Within HSE06+SOC, electrons in Ba2Lu2O5 (space group Ima2) is found to have a maximum power factor divided by relaxation time at 300 K of 2.9 ×10¹⁰ W/(m K² s), a maximum power factor divided by relaxation time at 600 K of 7.8 ×10¹⁰ W/(m K² s) and a maximum power factor divided by relaxation time at 900 K of 13 ×10¹⁰ W/(m K² s).
The (110) surface of columbite-type MgV2O6 (space group Pbcn, #60) (outermost layer O, subsurface O and V) was studied in DFT-r2SCAN, where its computed energy gap at the surface equals 1.81 eV.
monoclinic Sr2Cu3Si2 (space group C2/m, #12) was studied in DFT-r2SCAN, where its density of states at the Fermi level equals 0.42 per eV per atom.
monoclinic C5H8O3S2 (space group P21/c, #14) (under 2 GPa) was studied in HSE06+D3, where its computed minimum vertical band gap equals 4.087 eV.
Within DFT-r2SCAN, Cd5Mg3Se4Te4 (space group R3m) is found to have an average volume per atom of 31.2 Å³/atom.
Ho2Pd2Pb (space group P4/mbm) was studied in DFT-r2SCAN, where its K0 equals 94 GPa.
Within DFT-r2SCAN, orthorhombic Ta6Si5 (space group Ibam, #72) is found to have a ρ of 11.97 g cm⁻³, an energy relative to competing phases of 91 meV atom⁻¹, a cohesion energy of 6.98 eV/atom and a DOS at EF of 0.44 per eV per atom.
Within DFT-r2SCAN, SrIrIn2 (space group Cmcm) is found to have a Fermi-level DOS including spin-orbit effects of 0.51 per eV per atom.
Within the study of a defect (r2SCAN, against HSE06's band edges), Co_Si in 6H-SiC is found to have a defect formation energy E_f (EF at midgap, most favorable chemical potentials) of 3.81 eV and a formation energy of the defect on its preferred site (Fermi level at midgap, most favourable chemical potentials) of 3.81 eV.
Within DFT-r2SCAN, CaNbO3 (space group R-3c) is found to have a Nb magnetic moment of 0.08 Bohr magnetons.
The (010) surface of V2Se9 (space group C2/c) (ending in 3 Se over 2 Se) was studied in r2SCAN+rVV10, where its magnetic moment within the atomic spheres of the uppermost V atoms equals 1.04 Bohr magnetons.
orthorhombic Ba2PuO3N (space group Immm, #71) was studied in r2SCAN shifted to the HSE06 gap, where its direct-transition absorption onset at α = 1 × 10⁴ cm⁻¹ equals 3.02 eV, its computed E_onset − Eg equals 0.24 eV, its direct-transition absorption onset at α = 10 × 10⁴ cm⁻¹ equals 4.18 eV, its α at 589 nm (direct transitions only) equals 0.00 per μm and its ideal PCE at 0.5 μm absorber thickness (direct transitions only) equals 3.8 %.
NaMgH3 (space group Pnma) was studied in DFT-r2SCAN, where its ρ equals 1.47 g cm⁻³, its energy relative to competing phases equals 32 meV atom⁻¹ and its cohesion energy equals 2.23 eV/atom.
Within DFT-r2SCAN, orthorhombic Hf2Ti3Sn (space group Fmmm, #69) is found to have a Fermi-level DOS including spin-orbit effects of 0.61 per eV per atom.
amorphous Fe64Ni18B10P8 was studied in DFT-r2SCAN (remark: a learned potential made the glass; this method failed its lab check), where its vibrational thermal conductivity at 300 K equals 0.90 W m-1 K-1.
Within DFT-r2SCAN, monoclinic Fr5AmO6 (space group C2/m, #12) is found to have a nearest-neighbour Am–O distance of 2.01 Å and a nearest-neighbour Fr–O distance of 2.94 Å.
rhombohedral Ni2MnSnO6 (space group R3, #146) was studied in r2SCAN+U, where its per-axis rms displacement of Ni atoms from equilibrium at 298 K equals 0.061 Å, its per-axis rms displacement of Mn atoms from equilibrium at 298 K equals 0.052 Å, its per-axis rms displacement of Sn atoms from equilibrium at 298 K equals 0.054 Å and its per-axis rms displacement of O atoms from equilibrium at 298 K equals 0.067 Å.
orthorhombic KNa3Cl4 (space group Cmmm, #65) was studied in r2SCAN+rVV10 shifted to the HSE06 gap, where its refractive index in the long-wavelength limit equals 1.58, its electronic contribution to the dielectric constant equals 2.50, its refractive index at 589 nm equals 1.60, its long-wavelength refractive-index anisotropy equals 0.002, its birefringence at 589 nm equals 0.002 and its Abbe number equals 49.
TiSi2(010) (Cmcm) on top of BaSnF6(11-20) was studied in r2SCAN+rVV10 with HSE06 band edges (remark: this method failed a lab check: a barrier's change between two metals on one substrate), where its barrier height ΦBn equals 0.844 eV and its barrier height ΦBp equals 6.91 eV.
Within DFT-r2SCAN, Zr2TiC3 (space group P-3m1) is found to have a rigidity modulus of 172 GPa, a Young's modulus (Y) of 416 GPa, a Poisson's coefficient ν of 0.21, a ρ of 6.09 g cm⁻³, an inverse volume compressibility of 237 GPa and a universal elastic anisotropy (AU) of 0.00.
monoclinic RhI2Cl (space group C2/m, #12) was studied in r2SCAN+rVV10 shifted to the HSE06 gap, where its index of refraction at 589 nm for light polarized 42° from the c-axis equals 2.71, its refractive index for 589 nm light polarised parallel to the b-axis equals 3.04 and its principal refractive index at 589 nm (24° from a) equals 3.36.
Within DFT-HSE06, rhombohedral AgAu3Ga4O8 (space group R-3m, #166) is found to have an E_form of -1.23 eV/atom.
Within r2SCAN+rVV10, NaPbYO3 (space group P21/m) is found to have an E_above_hull of 79 meV atom⁻¹, a cohesion energy of 5.26 eV/atom, a ρ of 6.48 g cm⁻³ and an energy of formation including the spin-orbit interaction of -2.370 eV/atom.
Within PBEsol+DMFT, β-Ti3Au (space group Pm-3n, #223) is found to have a maximum long-time d-shell magnetic moment in the paramagnetic phase of 0.208 Bohr magnetons, a largest instantaneous d-shell magnetic moment of 1.666 Bohr magnetons and a QP mass enhancement of 1.228.
tetragonal FeSn3 (space group I41/acd, #142) was studied in DFT-r2SCAN, where its Fe spin moment magnitude (with SOC) equals 2.48 Bohr magnetons and its spin contribution to the total magnetic moment with SOC equals 2.23 μB per formula unit.
triclinic Ca2Mo3O8 (space group P-1, #2) was studied in derived from Berry phases for the Born charges (r2SCAN+U), where its largest principal value of Z*(Mo) equals 6.75 e.
Within BLYP, HgF2 (space group Fm-3m) is found to have an E_form of -1.31 eV/atom. Experimentally, HgF2 (Fm-3m) has a formation enthalpy of -422.58 kJ/mol (298 K).
rhombohedral RbErSeS (space group R3m, #160) was studied in r2SCAN+rVV10 shifted to the HSE06 gap, where its refractive index in the long-wavelength limit equals 2.21, its electronic contribution to the dielectric constant equals 4.87, its refractive index at 589 nm equals 2.32, its long-wavelength refractive-index anisotropy equals 0.089, its birefringence at 589 nm equals 0.119 and its Abbe number equals 14.
Zn2InVO6 (space group C2/c) was studied in DFT-r2SCAN, where its nearest-neighbour V–O distance equals 1.67 Å, its nearest-neighbour Zn–O distance equals 2.00 Å and its nearest-neighbour In–O distance equals 2.10 Å.
rhombohedral Ni2MnRhO6 (space group R3, #146) was studied in r2SCAN+U, where its EFG Vzz (Mn) equals 0.09 ×10²¹ V/m², its Mn-site field-gradient asymmetry parameter equals 0.00, its abs(CQ) for Mn equals 0.720 MHz, its highest zero-field quadrupole resonance frequency of the Mn nuclei equals 0.216 MHz, its EFG Vzz (Rh) equals -0.55 ×10²¹ V/m² and its Rh-site field-gradient asymmetry parameter equals 0.00.
monoclinic Si3GeC6 (space group Cm, #8) was studied in PET-MAD-S 1.6 (machine-learned potential), where its lowest q = 0 optical phonon frequency ν_opt (minus sign if imaginary) equals 183.1 cm⁻¹.
Within r2SCAN+rVV10, the (0001) surface of 2H-MoS2 (outermost layer S, subsurface Mo, from the bulk band edges) is found to have a VBM depth below vacuum of 5.48 eV. As measured, MoS2 (2H monolayer, P63/mmc) has a surface ionisation energy of 6.02 eV (monolayer, UPS).